| Formula | Symmetry | System | expt. | Functional | Result |
|---|---|---|---|---|---|
| hexagonal Zr₃NiRhPdAl₃ | P-6 | - | - | DFT (r2SCAN) | unscreened free-carrier plasma energy ħω_p 2.96 eV; minimum unscreened ħω_p over polarizations 1.19 eV; lowest bulk plasmon energy 16.45 eV; solar absorptance of an opaque sample 42 %; visible light transmittance of a 10 nm film 17 %; energy width ΔE of the hyperbolic window 0.40 eV |
| trigonal Ta₂Au₂C | P-3m1 | (0001) facet, slab: large | - | DFT (r2SCAN) | F adsorption energy (r2SCAN) -0.19 eV |
| HfₓTi₁₋ₓS₃ (x = 0.733) | P2₁/m | randomly mixed alloy | - | hybrid DFT (HSE06) | computed bandgap 1.69 eV |
| alpha-Ta5Si3 | I4/mcm | - | volume 15.44 Å³/atom (diffraction) | DFT (r2SCAN) | average volume per atom 15.8 Å^3/atom |